Computed values

According to r2SCAN, Ca₅B₃O₉F in Cm (ε_[010] = -1.5%, uniaxial) has a V/N of 12.5 A^3/atom. In experiments on unstrained Ca5B3O9F (Cm), the volume is 12.59 Å³/atom (diffraction). According to r2SCAN, ordered Sr₀.₅Ca₀.₅Au₂ in Immm has a V/N of 24.0 A^3/atom. At the PBEsol level, c-boron phosphide (ε_[110] = +1%, uniaxial) shows a V/N of 11.6 A^3/atom. As measured, unstrained BP (F-43m) has a volume of 11.77 Å³/atom (diffraction). According to r2SCAN, Sc₆Si₂SeS₃ in C2/m has a V/N of 19.2 A^3/atom. At the r2SCAN level, ordered ZnSe₀.₇₅S₀.₂₅ in R3m shows a V/N of 21.9 A^3/atom. According to SOGGA11, ordered CdS₀.₇₅Se₀.₂₅ in Pmmm has a V/N of 21.0 A^3/atom. At the r2SCAN level, Zr6ZnO in P-1 shows a V/N of 19.6 A^3/atom. According to r2SCAN, V₃Cr₅ in P4/mmm (ε_biax = +1% in the (110) plane) has a V/N of 12.0 A^3/atom. According to SevenNet-0 (machine-learned potential), RbNaCdTeSe in Ama2 has a V/N of 34.6 A^3/atom. According to r2SCAN, ordered HfGa₀.₅Al₁.₅ in R3̄m has a V/N of 16.9 A^3/atom. At the PET-OMat-S (machine-learned potential) level, Ta₄Al₃Si₃ in P2/c (superlattice with a 2 + 2 repeat) shows a V/N of 15.8 A^3/atom. According to r2SCAN, Tl2TiF6 in P63mc has a V/N of 16.8 A^3/atom. According to r2SCAN+rVV10, C₆H₁₉N₄O₇P in P2₁ has a V/N of 8.0 A^3/atom. Experiment gives it a volume of 8.35 Å³/atom (130 K, diffraction). According to PBEsol, Mg₂Cd₃Hg₃Se₂Te₆ in P1 has a V/N of 32.6 A^3/atom. At the r2SCAN level, FrTaB₂O₆ in Pmn2₁ shows a V/N of 14.8 A^3/atom. At the r2SCAN+SOC level, Ba2GaSi3 in Pmm2 shows a V/N of 25.8 A^3/atom. At the r2SCAN level, NiAs-type aluminum arsenide (ε_[0001] = +2%, uniaxial) shows a V/N of 18.2 A^3/atom. In experiments on unstrained AlAs (F-43m), the volume is 22.67 Å³/atom (diffraction). At the MACE-MPA-0 (machine-learned potential) level, yttrium pentaphosphide in P2₁/m (ε_[010] = -0.8%, uniaxial) shows a V/N of 20.7 A^3/atom. According to PBEsol, BaMo₂F₈ in Immm (remark: not the ground state) has a V/N of 14.5 A^3/atom. At the PBEsol level, ordered ZnSe₀.₅Te₀.₅ in P4̄m2 shows a V/N of 25.1 A^3/atom. According to r2SCAN, Zr3Ti3GeSi2 in P-62m has a V/N of 17.8 A^3/atom. According to r2SCAN+rVV10, CaAu2Sb2 in P21/m has a V/N of 24.9 A^3/atom. At the r2SCAN level, Nb₇Ir in I4/mmm shows a V/N of 17.4 A^3/atom. According to r2SCAN, MgBe2P2 in P-3m1 has a V/N of 14.2 A^3/atom. According to PBEsol, Au₇Rh in Fm3̄m has a V/N of 16.5 A^3/atom. According to r2SCAN+rVV10, C₁₀H₈O₄N₆ in P1̄ has a V/N of 10.1 A^3/atom. In the lab, it shows a volume of 10.57 Å³/atom (100 K, diffraction). At the r2SCAN level, CoNiGeSi₃ in R3m (ε_[0001] = -0.8%, uniaxial) shows a V/N of 13.1 A^3/atom. According to r2SCAN, LaRh₂Al₂ in P4/nmm has a V/N of 18.9 A^3/atom. According to r2SCAN, Sr₂Mg₃In₄ in Cmce has a V/N of 27.8 A^3/atom. At the HSE06 level, CdAl2O4 in P-42m shows a V/N of 13.1 A^3/atom. At the r2SCAN level, Sc5Hf5Ge6 in Amm2 shows a V/N of 19.2 A^3/atom. According to r2SCAN+rVV10, CsCeCoSe₃ in Cmcm has a V/N of 30.4 A^3/atom.